Compound	Symmetry	System	Method	Remark	Result	measured
langasite-type Ca$_3$Al$_3$TaSi$_2$O$_{14}$	-	conduction electrons	r2SCAN + spin-orbit coupling	The electrons are so heavy that they may hop rather than move in bands, which the calculation assumes	Seebeck coefficient at 900 K and a carrier concentration of 1e+18 cm⁻³ -801 uV/K; Seebeck coefficient at 900 K and a carrier concentration of 1e+19 cm⁻³ -602 uV/K; Seebeck coefficient at 900 K and a carrier concentration of 1e+20 cm⁻³ -403 uV/K; Seebeck coefficient at 900 K and a carrier concentration of 1e+21 cm⁻³ -198 uV/K	-
open-framework Si (Si24)	-	-	r2SCAN	-	pressure coefficient of the highest-frequency mode 9.4 cm-1/GPa; Grüneisen parameter of the highest-frequency mode 1.48; minimum mode Grüneisen parameter γ$_{min}$ (ω ≥ 50 cm-1) -3.4; bulk modulus 84 GPa	bulk modulus = 91 GPa (powder, synchrotron X-ray diffraction in a diamond anvil cell)
CaTiF5	C2/c	(11-2) surface, ending in F over F and F	r2SCAN+U	-	γ$_{surf}$ 0.51 J/m2	-
Sm-type Ho	-	-	r2SCAN	-	unscreened plasma energy of the conduction electrons 2.98 eV; lowest of the three principal unscreened plasma energies 1.72 eV; lowest plasmon excitation energy 12.26 eV; LSPR quality factor −ε′/ε″ (λ = 633 nm) 0.10; solar absorptivity of the opaque material 44 %; T$_{vis}$ of a 10 nm film 25 %	-
Sr$_4$Bi$_2$O$_9$	P2$_1$/c, monoclinic	-	r2SCAN	-	enthalpy of formation -2.21 eV/atom	-
Ba$_2$MgP$_2$	Ibam, orthorhombic	-	r2SCAN+rVV10 shifted to the HSE06 gap	-	refractive index n (λ → ∞) 2.76; ion-clamped dielectric constant 7.59; refractive index at 589 nm 3.16; long-wavelength birefringence 0.140; refractive-index anisotropy at 589 nm 0.146; E$_{onset}$ (direct absorption, α = 1/μm) 1.32 eV	-
LuRuGe	Pnma	-	r2SCAN	-	V$_{zz}$(Lu) -7.56 ×10²¹ V/m²; EFG asymmetry (Lu) 0.59; magnitude of C$_Q$(Lu) 638 MHz; highest NQR transition frequency for Lu 132 MHz; V$_{zz}$(Ru) 4.14 ×10²¹ V/m²; EFG asymmetry (Ru) 0.52	-
chalcopyrite BeSnAs2	I-42d	-	r2SCANh	-	calculated min. direct gap 1.66 eV; calculated E$_g$ (with SOC) 1.33 eV; calculated density 5.21 g/cm3; E$_{compound}$ − E$_{competing}$ phases -75 meV per atom	-
chalcopyrite CdSnAs$_2$	I$\bar{4}$2d, tetragonal	-	HSE06 + spin-orbit coupling	-	m$_e$* 0.03 m0	electron mass = 0.02 m_e (chalcopyrite, magnetic susceptibility)
Ba$_2$MnGaS$_5$	Cmc2$_1$, orthorhombic	-	r2SCAN+rVV10	-	calculated bandgap 0.16 eV	-
V2W5Cr	Pbam	-	r2SCAN	-	unsigned on-site spin magnetic moment (V, w/ SOC) 0.32 μ_B; unsigned on-site spin magnetic moment (Cr, w/ SOC) 0.75 μ_B	-
Pt$_9$Ga$_2$Sb	P4/mmm, tetragonal	-	r2SCAN	-	volume-specific absorption cross-section σ$_{abs}$/V of a small sphere in H₂O (400–700 nm) 8.4 μm²/μm³; volume-specific absorption cross-section σ$_{abs}$/V of a small sphere in H₂O (700–1350 nm) 2.0 μm²/μm³	-
Hf$_3$NbO$_8$	P$\bar{4}$m2, tetragonal	(001) in-plane biaxial strain of -2.25%	PET-OMat-S (machine-learned potential)	-	average volume per atom 10.8 Å³ per atom	-
C5H9N2O8Y	C2221	-	r2SCAN	-	powder SHG coefficient 0.25 pm/V; largest second-harmonic generation d coefficient for all-parallel polarisations 0.34 pm/V; Miller's delta 0.076 pm/V	-
La$_{16}$Ga$_{16}$O$_{47}$S	Imm2, orthorhombic	-	HSE06	-	average volume per atom 11.9 Å³ per atom	-
UIr$_2$Ge$_2$(100) slab	P4/nmm, tetragonal	8.3-Å-thick slab	LDA	not the ground state	D(E) averaged from about 0.2 eV below to about 0.2 eV above E$_F$ 1.592 states/eV per atom; spin polarisation near the Fermi level 71.47 %	-
Ba3Ta4MoO15	P4/mbm	-	r2SCAN+U	-	Bader volume averaged over Ba sites 22.3 Å3; Bader volume averaged over Ta sites 9.1 Å3; Bader volume averaged over Mo sites 10.5 Å3; Bader volume averaged over O sites 13.6 Å3	-
Al$_5$N$_4$P	Imm2, orthorhombic	-	HSE06	-	average volume per atom 11.9 Å³ per atom	-
YbHCl	P4/nmm, tetragonal	-	r2SCAN	-	Bader volume averaged over Yb sites 15.5 Å3; Bader volume averaged over H sites 8.6 Å3; Bader volume averaged over Cl sites 24.4 Å3	-
anatase TiO$_2$	-	Si–vacancy pair moving on the Ti sublattice, -4 charge state	HSE06	this method missed its lab check	diffusion barrier along [1 0 0] 2.38 eV	-
CrNi$_2$B$_4$	Immm, orthorhombic	-	r2SCAN	-	ε$_2$^inter(0.5 eV) 57; ε$_2$^inter(0.75 eV) 44; ε$_2$^inter(1 eV) 33; ε$_2$^inter(1.25 eV) 24; ε$_2$^inter(1.5 eV) 22; ε$_2$^inter(2 eV) 21	-
SrTeS2	No. 15	-	r2SCAN + spin-orbit coupling	The undoped crystal's own electrons and holes change the coefficient by 10 μV/K or more up to 10¹⁹ per cm³ at 900 K, and the second set's often at heavier doping and lower temperature too. Those values, of which some even have their sign reversed, hang on the gap, and on giving electrons and holes the same relaxation time. r2SCAN usually makes a gap too narrow. HSE06 gives these bands a gap of 1.45 eV	intrinsic electron or hole concentration at 600 K 2.9e+16 cm^-3; intrinsic electron or hole concentration at 900 K 1.1e+18 cm^-3	-
chalcopyrite ZnSiP2	I-42d	P on Si's site	r2SCAN with HSE06 band edges	-	PL FWHM (300 K, hole capture, initial charge 0) 0.27 eV	-
PbCu$_2$GeS$_4$	P3$_1$21, trigonal	-	HSE06	-	magnetization M 0.00 μB/atom	-